According to PBEsol+DMFT, Y3Rh2Au3 in P-62m has a Sommerfeld coefficient γ of 8.544 mJ/(mol K²).

At the r2SCAN level, V3S in I-42m shows a molar heat capacity at constant volume at 50 K of 9.6 J/(mol K), a molar heat capacity at constant volume at 100 K of 39.6 J/(mol K), a molar heat capacity at constant volume at 200 K of 74.4 J/(mol K), a molar heat capacity at constant volume at 298 K of 86.8 J/(mol K), a molar heat capacity at constant volume at 600 K of 96.4 J/(mol K) and a molar heat capacity at constant volume at 1000 K of 98.4 J/(mol K).

At the PBEsol+DMFT level, La3RuZn2 in P4/mmm shows a Sommerfeld coefficient γ of 17.286 mJ/(mol K²).

According to r2SCAN, CaRh3SnSi in P-6m2 has an energy above the hull (EAH) of 73 meV per atom, an atomization energy per atom of 5.12 eV per atom, a N(E_F) of 0.31 per eV per atom, a Sommerfeld parameter γ from the bare DOS at E_F of 4.32 mJ/(mol K²), a volumetric mass density of 7.59 g cm⁻³ and a formation energy per atom including spin-orbit coupling of -0.725 eV per atom.

According to r2SCAN, Sc11Pd4In9 in Cmmm has an energy above the hull (EAH) of 2 meV per atom, an atomization energy per atom of 4.16 eV per atom, a N(E_F) of 0.45 per eV per atom, a Sommerfeld parameter γ from the bare DOS at E_F of 25.2 mJ/(mol K²) and a volumetric mass density of 6.46 g cm⁻³.

According to r2SCAN, Ca3(BO3)P in P6_3/mmc has a molar heat capacity at constant volume at 50 K of 23.2 J/(mol K), a molar heat capacity at constant volume at 100 K of 76.0 J/(mol K), a molar heat capacity at constant volume at 200 K of 128.0 J/(mol K), a molar heat capacity at constant volume at 298 K of 151.2 J/(mol K), a molar heat capacity at constant volume at 600 K of 179.2 J/(mol K) and a molar heat capacity at constant volume at 1000 K of 191.2 J/(mol K).

According to r2SCAN, Eu2BrClF2 in P4mm has a S_vib at 50 K of 27.6 J/(mol K), a S_vib at 100 K of 79.8 J/(mol K), a S_vib at 200 K of 160.8 J/(mol K), a S_vib at 298 K of 216.0 J/(mol K), a S_vib at 600 K of 317.4 J/(mol K) and a S_vib at 1000 K of 393.0 J/(mol K).

According to r2SCAN, WRh2Pt in Amm2 has an energy above the hull (EAH) of 24 meV per atom, an atomization energy per atom of 6.40 eV per atom, a N(E_F) of 0.67 per eV per atom, a Sommerfeld parameter γ from the bare DOS at E_F of 6.28 mJ/(mol K²), a volumetric mass density of 16.81 g cm⁻³ and a formation energy per atom including spin-orbit coupling of -0.258 eV per atom.

At the r2SCAN level, FeRhS4 in P2_1/c shows an energy above the hull (EAH) of 64 meV per atom, an atomization energy per atom of 4.13 eV per atom, a N(E_F) of 0.46 per eV per atom, a Sommerfeld parameter γ from the bare DOS at E_F of 6.54 mJ/(mol K²) and a volumetric mass density of 5.54 g cm⁻³.

According to r²SCAN+rVV10, BiSb2Te3 in P-3m1 has a molar heat capacity at constant volume at 50 K of 90.6 J/(mol K), a molar heat capacity at constant volume at 100 K of 129.6 J/(mol K), a molar heat capacity at constant volume at 200 K of 144.0 J/(mol K), a molar heat capacity at constant volume at 298 K of 147.0 J/(mol K), a molar heat capacity at constant volume at 600 K of 148.8 J/(mol K) and a molar heat capacity at constant volume at 1000 K of 149.4 J/(mol K).

At the r2SCAN level, NbMnGe in P4/nmm shows an energy above the hull (EAH) of 57 meV per atom, an atomization energy per atom of 4.89 eV per atom, a N(E_F) of 0.48 per eV per atom, a Sommerfeld parameter γ from the bare DOS at E_F of 3.39 mJ/(mol K²) and a volumetric mass density of 8.15 g cm⁻³.

At the r2SCAN level, Al2H5F in C2 shows an average linear thermal expansion coefficient at room temperature of 12.09 ppm/K, a mode-averaged Grüneisen parameter at room temperature of 0.595, a Cp (300 K) of 88.08 J/(mol K) and a 298.15 K entropy of 70.008 J/(mol K).

At the r2SCAN level, sillenite-type Bi12GaO20 shows an energy above the hull (EAH) of 23 meV per atom, an atomization energy per atom of 3.95 eV per atom, a N(E_F) of 0.38 per eV per atom, a Sommerfeld parameter γ from the bare DOS at E_F of 29.4 mJ/(mol K²), a volumetric mass density of 9.27 g cm⁻³ and a formation energy per atom including spin-orbit coupling of -1.153 eV per atom.

At the r2SCAN level, PtSnP in P2_1/c shows an energy above the hull (EAH) of 62 meV per atom, an atomization energy per atom of 4.66 eV per atom, a N(E_F) of 0.03 per eV per atom, a Sommerfeld parameter γ from the bare DOS at E_F of 0.18 mJ/(mol K²), a volumetric mass density of 9.87 g cm⁻³ and a formation energy per atom including spin-orbit coupling of -0.544 eV per atom.

At the PBEsol+DMFT level, Y2Nb2CSi2 in C2/m shows a Sommerfeld coefficient γ of 13.006 mJ/(mol K²).

At the PBEsol+DMFT level, Nb2V2CN3 in P3m1 shows a Sommerfeld coefficient γ of 8.384 mJ/(mol K²).

At the r2SCAN level, the NiSb3 intermetallic shows a relative volume change upon formation from the pure elements of -7.99 %, an enthalpy of formation of -50.4 kJ/mol, a ΔE vs. competing phases of 6.0 kJ/mol, an elastic modulus (E) of 101 GPa, a bulk modulus of 79 GPa and a modulus of elasticity in shear of 39 GPa.

At the PBEsol+DMFT level, TiAuIn2 in P4/mmm shows a Sommerfeld coefficient γ of 6.464 mJ/(mol K²).

At the r2SCAN level, HfIrZn in Cmcm shows an energy above the hull (EAH) of 0.0 meV per atom, an atomization energy per atom of 5.81 eV per atom, a N(E_F) of 0.34 per eV per atom, a Sommerfeld parameter γ from the bare DOS at E_F of 2.37 mJ/(mol K²), a volumetric mass density of 14.43 g cm⁻³ and a formation energy per atom including spin-orbit coupling of -0.825 eV per atom.

At the r2SCAN level, Ba2Ag2Au in C2/m shows an energy above the hull (EAH) of 31 meV per atom, an atomization energy per atom of 3.11 eV per atom, a N(E_F) of 0.58 per eV per atom, a Sommerfeld parameter γ from the bare DOS at E_F of 6.90 mJ/(mol K²), a volumetric mass density of 7.11 g cm⁻³ and a formation energy per atom including spin-orbit coupling of -0.456 eV per atom.

According to r2SCAN, MgGa12 in Im-3 has an energy above the hull (EAH) of 107 meV per atom, an atomization energy per atom of 2.68 eV per atom, a N(E_F) of 0.30 per eV per atom, a Sommerfeld parameter γ from the bare DOS at E_F of 9.2 mJ/(mol K²) and a volumetric mass density of 6.07 g cm⁻³.

At the r²SCAN+rVV10 level, glassy Si25Sb10As7Se58 (remark: a learned potential made the glass) shows a S_vib at room temperature of 4.45 k_B per atom and a vibrational zero-point energy of 35.4 meV per atom.

At the r²SCAN, harmonic, at constant volume level, MnPtAsO6 in P-31c shows a r2SCAN harmonic phonon heat capacity at 298 K of 159.3 J/(mol K).

According to r2SCAN, AuSiAs in C2 has a molar heat capacity at constant volume at 50 K of 20.4 J/(mol K), a molar heat capacity at constant volume at 100 K of 40.2 J/(mol K), a molar heat capacity at constant volume at 200 K of 60.0 J/(mol K), a molar heat capacity at constant volume at 298 K of 67.2 J/(mol K), a molar heat capacity at constant volume at 600 K of 72.9 J/(mol K) and a molar heat capacity at constant volume at 1000 K of 74.1 J/(mol K).

At the PBEsol+DMFT level, Cu2HfZr2S8 in C2/m shows a Sommerfeld coefficient γ of 16.11 mJ/(mol K²).

According to r2SCAN, pyrochlore Sm2Zr2O7 has a molar heat capacity at constant volume at 50 K of 43 J/(mol K), a molar heat capacity at constant volume at 100 K of 101 J/(mol K), a molar heat capacity at constant volume at 200 K of 179 J/(mol K), a molar heat capacity at constant volume at 298 K of 219 J/(mol K), a molar heat capacity at constant volume at 600 K of 257 J/(mol K) and a molar heat capacity at constant volume at 1000 K of 268 J/(mol K). In experiments on it, the heat capacity is 236.2 J/(mol K) (298.15 K, adiabatic calorimetry).

At the PBEsol+DMFT level, Ti2Cr2C3 in R-3m shows a Sommerfeld coefficient γ of 15.687 mJ/(mol K²).

At the r2SCAN level, LaCuPb in P6_3/mmc shows an energy above the hull (EAH) of 33 meV per atom, an atomization energy per atom of 4.08 eV per atom, a N(E_F) of 0.16 per eV per atom, a Sommerfeld parameter γ from the bare DOS at E_F of 1.11 mJ/(mol K²), a volumetric mass density of 8.76 g cm⁻³ and a formation energy per atom including spin-orbit coupling of -0.545 eV per atom.

According to r²SCAN+rVV10, BaAgCuCl5 in C2/c has an energy above the hull (EAH) of 65 meV per atom, an atomization energy per atom of 3.55 eV per atom, a N(E_F) of 0.25 per eV per atom, a Sommerfeld parameter γ from the bare DOS at E_F of 4.80 mJ/(mol K²) and a volumetric mass density of 3.90 g cm⁻³.

According to r2SCAN, the Ni2In intermetallic has a relative volume change upon formation from the pure elements of -13.8 %, an enthalpy of formation of -2.994 kJ/mol and a ΔE vs. competing phases of 39 kJ/mol.

According to r2SCAN, Y3Pd5 in Cmcm has an energy above the hull (EAH) of 0.0 meV per atom, an atomization energy per atom of 5.04 eV per atom, a N(E_F) of 0.35 per eV per atom, a Sommerfeld parameter γ from the bare DOS at E_F of 6.64 mJ/(mol K²) and a volumetric mass density of 8.44 g cm⁻³.

According to r2SCAN, Fe6CoPd in R-3m has an energy above the hull (EAH) of 46 meV per atom, an atomization energy per atom of 4.66 eV per atom, a N(E_F) of 0.34 per eV per atom, a Sommerfeld parameter γ from the bare DOS at E_F of 6.32 mJ/(mol K²) and a volumetric mass density of 8.53 g cm⁻³.